Computed values

At the r2SCAN level, Ag₃Pt₄Zn (space group I4/mmm) (at the lattice parameters of Mg₃Pt₄Zn) shows a lowest zone-center optical phonon frequency (negative if imaginary) of 81.67 cm-1.
At the PET-OMat-S (machine-learned potential) level, VIr₄Ni₃ (space group I4/mmm) shows a compression modulus of 267 GPa.
According to r2SCAN, double perovskite Sr₂CdWO₆ (space group P2₁/c) (absolute temperature 300 K) has an a-axis lattice thermal conductivity of a single 100 nm grain of 2.1 W/m-K, a phonon thermal conductivity in the b direction inside one 100 nm grain of 2.0 W/m-K and a c-axis κph within one 100 nm crystallite of 2.2 W/m-K.
At the r2SCAN+rVV10 level, Cs3Ta(O2)4 (space group I-42m) shows a mean atomic volume of 18.4 Å³ per atom.
According to r2SCAN, Na₂DyPuO₆ (space group R3) has an electron eff. mass (ab plane) of 6.6 m₀ and an electron effective mass along c of 10 m₀.
According to HSE06, Ta₆V₂Pd (space group Immm) (uniaxial strain ε = +0.5% along [010]) has a calculated E_gap of 0.00 eV.
According to r2SCAN, Na₂MnVSe₄ (space group P2/m) has a spontaneous magnetization of 0.41 T and a spin polarization at EF of 100 %.
At the r2SCAN+rVV10 level, RbIn₂AcBr₆ (space group R3) shows an E above hull of 102 meV atom⁻¹, a cohesive energy (E_coh) of 3.45 eV/atom, a density of 4.39 g/cm3 and an energy of formation including the spin-orbit interaction of -1.557 eV/atom.
At the r2SCAN level, HfZrAs₂Te₂ (space group Imm2) shows a number of 4p electrons per arsenic atom in filled states of 3.5, a centre of gravity of the occupied As 4p states with respect to the Fermi energy of -3.01 eV, a number of 5s electrons per tellurium atom in filled states of 1.7, a centre of gravity of the occupied Te 5s states with respect to the Fermi energy of -11.22 eV, a number of 5p electrons per tellurium atom in filled states of 4.3 and a centre of gravity of the occupied Te 5p states with respect to the Fermi energy of -2.80 eV.
According to r2SCAN, Y₃Mg₂Pt₃ (space group P6₃/mcm) has an average Bader volume per Y atom of 17.2 Å³, an average Bader volume per Mg atom of 6.5 Å³ and an average Bader volume per Pt atom of 36.4 Å³.
According to r2SCAN+rVV10 with HSE06 band edges, a Mn(Ta) center in Ta₂PdS₆ (space group C2/m) (Δμ at the growth limit of lowest defect ΔHf) (remark: further charges may be stable) has a defect formation energy at the valence band maximum (q = 0) of 1.32 eV.
At the r2SCAN level, Mn3Al4 (space group Immm) shows a density of 4.49 g/cm3, an energy relative to competing phases of 121 meV atom⁻¹, a cohesive energy (E_coh) of 3.62 eV/atom and a total DOS at the Fermi energy of 0.53 per eV per atom.
At the r2SCAN level, YbAgGe (space group P6̄2m) shows a bare intraband plasma frequency ħω_p of 2.86 eV, a lowest principal unscreened plasma frequency of 2.50 eV, a solar absorptance αs (opaque) of 52 %, a visible transmittance T_vis at a film thickness of 10 nm of 30 % and an avg. Im ε_inter for λ from 800 to 2500 nm of 19.
At the r2SCAN+rVV10 with HSE06 band edges level, a V(Al) center in Sr₂AlGeP (space group P2₁/m) (Δμ at the growth limit of lowest defect ΔHf) shows a defect formation energy at mid-gap of 1.26 eV.
At the PBEsol level, Ba3CuN2O (space group P4/mmm) shows an elastic stiffness coefficient c33 of 153.2 GPa, an elastic stiffness coefficient c44 of 22.02 GPa, a ν_VRH of 0.321, a longitudinal sound velocity vl (polycrystalline) of 4.239 km s⁻¹, a transverse elastic wave velocity in the polycrystal of 2.178 km s⁻¹ and a Debye temperature from elastic wave velocities of 264.9 K.
According to r2SCAN+rVV10, KU₂Se₆ (space group Immm) has an average Bader volume per K atom of 21.0 Å³, an average Bader volume per U atom of 19.8 Å³ and an average Bader volume per Se atom of 30.1 Å³.
According to r2SCAN+rVV10, Cs₂NaPbBr₅ (space group Cmc2₁) has an E above hull of 37 meV atom⁻¹, a cohesive energy (E_coh) of 3.12 eV/atom, a density of 4.45 g/cm3 and an energy of formation including the spin-orbit interaction of -1.616 eV/atom.
At the HISS level, CdCl2-type CoCl₂ (cell and atomic positions from r²SCAN+U+rVV10) shows a calculated Eg^dir of 5.32 eV. When it is measured, the optical gap is 3.35 eV (single crystal, charge-transfer absorption edge).
According to r2SCAN with HSE06 band edges, a Co(Mg) center in MgGeN₂ (space group Cm) (Wyckoff 2a, (x, y, z) = (0, 0, 0), μi fixed by the compound's decomposition products) (remark: further charges may be stable) has a defect formation energy at mid-gap of 1.62 eV.
According to HSE06, the (001) surface plane of La₂PtPd₂ (space group Immm) (12.1 Å thick film) has a WF of 2.28 eV.
According to r2SCAN, the 99Ru Mössbauer spectrum of Ru2Ir3Zn (space group P4/mmm) has a ruthenium isomer shift referenced to metallic ruthenium of -0.10 mm/s, a signed quadrupole coupling constant (QCC) of Ru of -0.23 mm/s, a ruthenium electric field gradient (Vzz) of -2.93 ×10²¹ V/m² and an EFG asymmetry (Ru) of 0.00.
According to PBEsol, TaRu₂Al₂Ge (space group I4/mmm) has a formation enthalpy of -0.46 eV/atom.
At the r2SCAN+SOC level, Sr2Sn (space group Pnma) (remark: The undoped crystal's own electrons and holes change the coefficient by 10 μV/K or more up to 10¹⁸ per cm³ at 600 K and up to 10¹⁹ at 900 K, and the second set's often at heavier doping and lower temperature too. Those values, of which some even have their sign reversed, hang on the gap, and on giving electrons and holes the same relaxation time. r2SCAN usually makes a gap too narrow. HSE06 gives these bands a gap of 0.57 eV) shows an intrinsic Scc(300 K) of -530 μV K⁻¹, an intrinsic Scc(600 K) of -412 μV K⁻¹ and an intrinsic Scc(900 K) of -373 μV K⁻¹.
At the r2SCAN+rVV10 level, NaZr2AsTe2 (space group R-3m) shows a volume-normalized absorption cross section of a small nanosphere in water (400–700 nm) of 11 μm²/μm³ and a volume-normalized absorption cross section of a small nanosphere in water (700–1350 nm) of 12 μm²/μm³.